First-principles data

* Ba₃In₂O₆ [I4/mmm, no. 139]: DFT-r2SCAN mean atomic volume Vat (T = 300 K) 17.64 Å3/atom, ρ(300 K) 6.31 g/cc, static bulk modulus 100 GPa [experiment: volume 17.33 Å³/atom (diffraction)]